Computed values

Ba2GaSi (space group Amm2) by LAK (remark: doubtful: it includes the strain energy of another functional's geometry) => enthalpy of formation -0.42 eV atom⁻¹
BaGe2Pt (space group R-3m) by r2SCAN => enthalpy of formation -0.77 eV atom⁻¹
Au6Bi5 (space group Cmmm) by r2SCAN => enthalpy of formation 0.04 eV atom⁻¹
HfPtSe6Sn (space group R3) by r2SCAN+D3(BJ) => enthalpy of formation -0.75 eV atom⁻¹
ordered Ga0.25Al0.75N (space group Cm) by r2SCAN => enthalpy of formation -1.38 eV atom⁻¹
Ba4N2BrCl (space group R-3m) by r2SCAN+rVV10 => enthalpy of formation -1.58 eV atom⁻¹
OPtSc3 (space group Pm-3m) by SCAN => enthalpy of formation -1.99 eV atom⁻¹
FeGa3 (space group P42/mnm) by r2SCAN => enthalpy of formation -0.10 eV atom⁻¹; vs experiment: formation enthalpy = -99.2 kJ/mol (powder, 298 K, direct synthesis calorimetry)
Mg2GeO4 (space group Fd-3m) by PBEsol => enthalpy of formation -2.45 eV atom⁻¹
LaNa2SbTe4 (space group P2/m) by PBEsol => enthalpy of formation -0.88 eV atom⁻¹
GaAlO3 (space group R3m) by SCAN => enthalpy of formation -2.72 eV atom⁻¹
V2MoAl (space group P42/mmc) by HSE06 => enthalpy of formation -0.20 eV atom⁻¹